formula, symmetry, case, functional, remark, result, experiment
Li₄(BH₄)Cl₃, Cc, -, r²SCAN, -, energy above competing phases 9 meV/atom, -
PbSi7, I-42m, -, PBE, -, volume 22.4 Å³/atom, -
CoRu3GeSi3, Pm, -, PBEsol, -, density 8.183 g/cm³; mean distance to the nearest neighbour 2.378 Å; lattice constant a 5.689 Å; lattice constant b 2.943 Å; lattice constant c 6.290 Å; β of the conventional cell 90.56 °, -
LuY3C4Cl4, Cm, -, r2SCAN+rVV10, -, energy of formation -1.52 eV/atom, -
LiMnCrCl₆, R3, -, r²SCAN, -, theoretical band gap 1.74 eV, -
Na3PS4, I-43m, -, r²SCAN, -, density 2.23 g/cm³; energy above competing phases 6 meV/atom; cohesive energy 3.35 eV/atom, "density = 2.2 g/cm³ (cubic, approximate value)"
Zr2CN, P-6m2, -, PBE, -, density of states within about 0.2 eV of the Fermi level 0.228 states/eV per atom, -
alpha-Sn, Fd-3m, -, MACE-MPA-0 (machine-learned potential), -, volume 35.8 Å³/atom, volume = 34.19 Å³/atom (diffraction)
ordered Ta₁.₅Nb₀.₅Se, P4mm, -, r2SCAN+rVV10, -, exfoliation energy 34.2 meV/Å², -
Na₄Mg₄Bi₃Sb, Pmc2₁, -, r2SCAN+rVV10, -, energy of formation -0.55 eV/atom, -
InHfS₂, R3̄m, -, PBEsol, -, volume 22.1 Å³/atom, -
WTaCuAl₅, P4/mmm, -, PBE, -, volume 15.3 Å³/atom, -
silver hexathiohypodiphosphate, C2/m, -, r2SCAN+D4, -, net moment 0.00 μB/atom, -
AlBNP, P3m1, -, PET-MAD-S 1.6+D3(BJ) (machine-learned potential), without LO-TO splitting, top optical phonon 810 cm-1, -
AgRhF₆, P4₂/mcm, -, r2SCAN+rVV10, -, energy of formation -1.56 eV/atom, -
ordered Sn₀.₅Ge₀.₁Si₀.₄, Imm2, ε_biax = -3% in the (001) plane, HSE06@PBE, -, theoretical band gap 0.59 eV, -
NpIr₂Si₂, I4/mmm, -, r²SCAN, -, density 13.43 g/cm³; energy above competing phases -120 meV/atom; cohesive energy 6.62 eV/atom; states at Fermi level 0.52 per eV per atom, -
ZnPd(CN)₄, I4̄m2, -, HSE06, -, theoretical least direct gap 4.52 eV, -
RuBe₂, Fd3̄m, -, r²SCAN, -, density 6.94 g/cm³; energy above competing phases 72 meV/atom; cohesive energy 4.99 eV/atom; states at Fermi level 0.38 per eV per atom, -
lithium carbodiimide, I4/mmm, at 3 gigapascals, PBEsol, -, lattice constant a 3.557 Å; lattice constant c 8.683 Å; density 1.629 g/cm³; mean distance to the nearest neighbour 1.543 Å; shortest distance from N to its first shell of neighbours 1.231 Å; longest distance from N to its first shell of neighbours 1.231 Å, "Li2CN2 (tetragonal, I4/mmm) at ambient pressure: a = 3.69, c = 8.67 Å, density = 1.51 g/cm³"
ordered PtI₀.₅Br₁.₅, Cc, -, HSE06+D3, -, theoretical band gap 2.14 eV, -
LuHfPb, P4/nmm, -, PBEsol with the coupling to phonons, -, Sommerfeld coefficient γ 5.08 mJ/(mol K²), -
CsWCl₄, P4/mmm, -, r2SCAN+U+rVV10, -, density 3.97 g/cm³, -
lanthanum orthoborate, Pm3̄m, -, r²SCAN, -, density 7.00 g/cm³; energy above competing phases 964 meV/atom; cohesive energy 6.11 eV/atom, "LaBO3 (high-temperature monoclinic, P21/m): density = 5.06 g/cm³ (directly measured density)"